Computed values

Calculations on SrLaNi10 (P6/mmm) with r²SCAN yield a net magnetic moment of 0.36 μB/atom.

With r²SCAN, we obtain for HfPtGe (Pnma) a volume of 16.8 Å³/atom.

With r2SCAN+rVV10, we obtain for monoclinic sodium zinc orthosilicate (Na₂ZnSiO₄) (Pc) a formation energy of -2.37 eV/atom.

Calculations on hexagonal close-packed magnesium metal with GGA-PBEsol yield a lattice constant a of 3.189 Å, a lattice constant c of 5.109 Å, a density of 1.794 g/cm³, a mean distance to the nearest neighbour of 3.149 Å, a shortest distance from Mg to its first shell of neighbours of 3.149 Å and a longest distance from Mg to its first shell of neighbours of 3.189 Å. Experimentally, it has a = 3.209, c = 5.21 Å (298 K) and a density of 1.7 g/cm³ (hcp, 298 K).

Calculations on monoclinic magnesium hydroxide fluoride (Mg(OH)F) (P2₁/m) with vdW-DF3-opt2 yield a volume of 10.0 Å³/atom. Experiment gives Mg(OH)F (Pnma) a volume of 9.10 Å³/atom (diffraction).

With GGA-PBEsol, we obtain for LiRhO2 (R-3m) (on the lattice of LiCoO2) (remark: without LO-TO splitting) a highest zone-center phonon frequency of 616 cm-1.

With LDA, we obtain for CsCl-type rhodium aluminide a density of states within about 0.4 eV of the Fermi level of 0.318 states/eV per atom.

With r2SCAN+rVV10, we obtain for rhombohedral CrPdNaF₆ (R3) a formation energy of -2.51 eV/atom.

Calculations on a 2D slab of monoclinic CoC₂N₂S₂ (C2/m) (1 layer thick) with rev-vdW-DF2 yield a largest spin moment on one atom of 0.771 μB.

With PET-OMat-S (machine-learned potential), we obtain for alpha-elemental boron (R-3m) ((0001)-plane biaxial strain: -3%) a mean lattice thermal conductivity at 300 K of 146.9 W/(m K), a lattice thermal conductivity across the c axis at 300 K of 130.9 W/(m K), a lattice thermal conductivity along the c axis at 300 K of 178.8 W/(m K) and a mean lattice thermal conductivity at 300 K with a single isotope of each element of 174.7 W/(m K). Measurements on unstrained B (phase not stated) find a thermal conductivity of 27 W/(m K) (crystalline). Measurements on unstrained B (β, R-3m) find a thermal conductivity of 0.27 W/(cm K) (single crystal, 290 K, averaged over crystal directions). Measurements on unstrained B (β-B, R-3m) find a thermal conductivity of 27 W/(m K).

With r²SCAN, we obtain for orthorhombic NiCoSc (Imma) a net magnetic moment of 0.36 μB/atom.

Calculations on hexagonal BeZr₂P₂ (P6₃/mmc) with rev-vdW-DF2 yield a calculated band gap of 0.00 eV.

Calculations on rhombohedral BiY₂Po (R-3m) with phonons alone in r2SCAN, at 300 K yield a mean free path of electrons at 300 K in r2SCAN of 6.8 nm.

With r2SCAN+U, we obtain for trigonal Fe₃Li₄F₁₂ (P312) a volume of 10.3 Å³/atom.

With r²SCAN, we obtain for trigonal Li₂GeTeO₆ (P-31c) a shear modulus of 29 GPa and a Young's modulus of 78 GPa.

With r²SCAN, we obtain for cubic InCa₃ (Fm-3m) a volume of 32.5 Å³/atom.

With the Bethe-Salpeter equation (on r2SCAN's bands), we obtain for rhombohedral HfNa₂Se₃ (R-3) (gap: G0W0) a binding energy of the lowest singlet exciton by the Bethe-Salpeter equation of 0.357 eV and a separation of the lowest singlet from the first that isn't dark of 0.000 meV.

With r2SCAN+rVV10, we obtain for cubic Cs₂PoF₆ (Fm-3m) a net magnetic moment of 0.00 μB/atom.

Calculations on B2 FeTi with GGA-PBEsol (remark: without LO-TO splitting) yield a highest zone-center phonon frequency of 252 cm-1.

Calculations on orthorhombic NiMgSb (Pnma) with r²SCAN yield a volume of 18.3 Å³/atom.

Calculations on Ti (Fm-3m) with GGA-PBE yield a volume of 17.4 Å³/atom. When Ti (P63/mmc) is measured, the volume is 17.64 Å³/atom (diffraction).

Calculations on gallium(III) antimonide-I ((001)-plane biaxial strain: +1.2%) with GGA-PBEsol yield a volume of 28.9 Å³/atom.

Calculations on cubic antiperovskite InNi₃C with r2SCAN, for the best-conducting or the mean polarisation (remark: above a zero of ε1 at 1.28 eV that is too damped to count) yield an energy of the lowest plasmon for the best-conducting or the mean polarisation of 15.15 eV.

With r2SCAN+rVV10, we obtain for rhombohedral silver bismuth disulfide (AgBiS₂) (R-3m) a net magnetic moment of 0.00 μB/atom.

Calculations on γ-lithium metaborate with r²SCAN yield an electronic permittivity by r2SCAN of 2.81.

Calculations on orthorhombic CdBiS₂Cl (Pnma) with r2SCAN+D3 yield a net magnetic moment of 0.00 μB/atom.

With GGA-PBE, we obtain for trigonal PtRb₂C₂ (P-3m1) (lattice fixed to that of Cs₂PtC₂) a lowest optical phonon at the zone centre (negative if imaginary) of 29.02 cm⁻¹.

With r2SCAN+rVV10, we obtain for monoclinic ThRb₂Br₆ (P2₁/c) a volume of 37.2 Å³/atom.

Calculations on trigonal Bi₄PbTe₇ (P-3m1) with optB86b-vdW yield a density of 7.74 g/cm³ and an energy above competing phases of 3 meV/atom. Experiment gives it a density of 7.94 g/cm³ (kochkarite, measured specific gravity, natural mineral).

With r2SCAN+U, we obtain for monoclinic Cr₂BaO₄ (P2₁/m) a largest atomic moment of 2.42 μB, a magnetisation of 0.00 T and a lead of parallel spins over the best other order of -21 meV per magnetic atom.

With PBE+D3(BJ), we obtain for a 2D slab of 2H-tantalum(IV) sulfide (3L) a cleavage energy of 0.55 J/m2.

Calculations on triclinic CoLi₂TeO₆ (P1) (double counting: following, kelvin: 600) with PBEsol+DMFT at 600 K, paramagnetic yield a gap of the paramagnet by DMFT of 0.7 eV, a paramagnet's largest lasting local moment along one axis by DMFT of 1.0 μB and a largest instantaneous local moment along one axis by DMFT of 1.54 μB.